First-principles data

Compound & Space group & System & observed & Functional & Remark & Result \\
\hline
Ba2CaLaSb2 & P-4m2 & on the lattice of Ba2CaScSb2 & - & HISS & - & lowest optical phonon at the zone centre (negative if imaginary) -87.53 cm⁻¹ \\
Ga4 Se3 Te1 & P6$_{3}$mc, hexagonal & - & - & r²SCAN+rVV10 shifted to the HSE06 gap & - & calculated onset above band gap 0.17 eV; onset of direct absorption at 10 per μm 3.34 eV; direct absorption at 589 nm 1.6 per μm; efficiency of an ideal solar cell 0.5 μm thick by direct absorption 24.2 % \\
Ca6 Ir1 Zn1 & Amm2, orthorhombic & - & - & r2SCAN & - & elastic constant (C11) 46.6 GPa; elastic constant (C12) 19.9 GPa; elastic constant (C13) 16.6 GPa; elastic constant (C22) 47.5 GPa; elastic constant (C23) 23.0 GPa; elastic constant (C33) 31.3 GPa \\
CaTa$_{2}$O$_{6}$ (calcium metatantalate) & Pnma, orthorhombic & - & - & r2SCAN & - & thermal expansion at 300 K (a) 3.6 ppm/K; thermal expansion at 300 K (b) 8.9 ppm/K; thermal expansion at 300 K (c) 11.8 ppm/K \\
Nb5 Se4 & I4/m, tetragonal & - & - & r2SCAN & - & net magnetic moment 0.00 μB/atom \\
LiW6CCl18 & P1 & - & - & r²SCAN+U & - & electron mass (at 8° from [101]) 15 m_e; electron mass (at 12° from [110]) 26 m_e; electron mass (at 17° from [1−10]) 42 m_e \\
Cu2MgSiS4 & I-42m & - & - & r2SCAN & - & strongest Raman line 283 cm-1; strongest Raman line percent of area 47; strongest Raman line efficiency 1600 ×10⁻⁹ per cm per sr; total Raman efficiency 3500 ×10⁻⁹ per cm per sr; mean electronic permittivity 6.06 \\
As2 Nb3 P2 Ta1 & Cm, monoclinic & -3.6% biaxial strain in the (001) plane & - & HSE03+SOC & - & energy relative to the unstrained cell 44.41 meV/atom; mean in-plane stress, positive in tension -12.68 GPa \\
Cs2LaBiS4 & P2/m & - & - & r²SCAN shifted to the HSE06 gap + spin-orbit coupling & - & calculated onset above band gap 0.33 eV; onset of direct absorption at 10 per μm 2.82 eV; direct absorption at 589 nm 0.00 per μm; efficiency of an ideal solar cell 0.5 μm thick by direct absorption 11.3 % \\
P63/mmc Mg(0001) on P-3m1 PtS2(0001) & - & - & - & r²SCAN+rVV10 & this method failed a lab check: work of separation & work of separation 0.828 J/m² \\
Ni3Sn-type lanthanum trialuminide & P6$_{3}$/mmc, hexagonal & on the r2SCAN structure & formation enthalpy -176 kJ/mol (powder, direct calorimetry) & RPA & - & formation energy -0.49 eV/atom \\
Fe1 Ga2 Zr6(10$\bar{1}$0) surface & P$\bar{6}$2m, hexagonal & top layer Zr, then Ga & - & r2SCAN & - & outer atoms move out from slab middle (Zr) -0.25 Å \\
Cu2 O4 Pb1 & I4$_{1}$/a, tetragonal & - & - & r2SCAN & - & shear modulus 59 GPa; Young's modulus 156 GPa \\
C$_{9}$H$_{11}$BrN$_{2}$O$_{4}$ & P2$_{1}$, monoclinic & - & - & r²SCAN + spin-orbit coupling & - & valence spin splitting 15 meV; valence spin splitting coefficient α 0.09 eV Å; conduction spin splitting 0.00 meV \\
Ba3 Li1 Si3 Zn2 & P$\bar{6}$2m, hexagonal & - & - & r²SCAN+rVV10 & - & volume 27.1 Å³/atom \\
C1 In1 Lu3 & Pm$\bar{3}$m, cubic & +1.6% biaxial strain in the (110) plane & - & BLYP & - & volume 23.1 Å³/atom \\
Ag1 P2 Se6 Tm1 & P$\bar{3}$1c, trigonal & - & - & r²SCAN+rVV10 & - & distance to the next valence band 0.00 eV \\
Ag1 As1 Ga2 P4 & I$\bar{4}$2m, tetragonal & - & - & HSE06+D3 & - & calculated least direct gap 1.84 eV; calculated band gap with spin-orbit coupling 1.45 eV; density 4.64 g/cm³; energy above competing phases 153 meV/atom \\
C2 Si1 Zr3 & P6$_{3}$/mmc, hexagonal & - & - & isotropic Eliashberg theory in r²SCAN & - & superconducting temperature by isotropic Eliashberg theory 1.9 K \\
Ag3 Br10 K4 & I4/mmm, tetragonal & - & - & r²SCAN+rVV10 & - & absorption of a small sphere in water (400 to 700 nm) 11 μm²/μm³; absorption of a small sphere in water (700 to 1350 nm) 36 μm²/μm³ \\
Ag2HgSiSe3S & Cm & - & - & HSE06 with spin-orbit coupling & - & calculated band gap 1.08 eV \\
zinc aluminate spinel & - & - & highest zone-centre phonon 758 cm⁻¹ (single crystal, Raman) & r2SCAN & without LO-TO splitting & highest zone-center phonon frequency 781 cm-1 \\
Au2 La1 Si2 Y1 & P$\bar{3}$m1, trigonal & - & - & r2SCAN & - & plasma frequency 2.86 eV; rms Fermi velocity 4.43 ×10⁵ m/s; resistivity times mean free path 30.1 ×10⁻¹⁶ Ω m²; lowest plasma frequency 1.69 eV; highest plasma frequency 3.29 eV; resistivity times mean free path along best axis 24.1 ×10⁻¹⁶ Ω m² \\
columbite-type magnesium metavanadate & - & - & - & r²SCAN with HSE06 band edges & - & p type limit above valence band 1.88 eV; n type limit below conduction band 0.58 eV \\
TiAl3-type InPd$_{3}$ & I4/mmm, tetragonal & - & - & PBEsol & - & density of states within about 0.2 eV of the Fermi level 0.444 states/eV per atom; mean Fermi velocity 5.935 10⁵ m/s \\
Ba2Mn2O5 & Pbam & at 300 K & - & r²SCAN+U & - & frequency below which heat is carried in 100 nm grains (50%) 80 cm-1; frequency below which heat is carried in 100 nm grains (90%) 261 cm-1 \\
TlIn2GaTe4 & I222 & - & - & r²SCAN+rVV10 & - & net magnetic moment 0.00 μB/atom \\
ScAl$_{3}$ (scandium trialuminide) & P6$_{3}$/mmc, hexagonal & - & ScAl3 (L12 ordered cubic, Pm-3m): formation enthalpy -174 kJ/mol (300 K) & r2SCAN & - & formation energy -0.47 eV/atom \\
Zr3Pt4Si4 & Immm & - & - & r2SCAN & - & bulk modulus 198 GPa \\
Ir1 Nb6 Ni1 & Pm$\bar{3}$, cubic & - & - & r2SCAN & - & bulk modulus 213 GPa \\
Ba2 Sr3 Zn2 & Cmmm, orthorhombic & - & - & r2SCAN & - & nearest neighbours (Sr–Zn) 3.37 Å; nearest neighbours (Ba–Zn) 3.49 Å; nearest neighbours (Sr–Sr) 4.02 Å \\
F6 Fr2 Mo1 & I4/mmm, tetragonal & - & - & HSE06 & - & calculated least direct gap 2.32 eV \\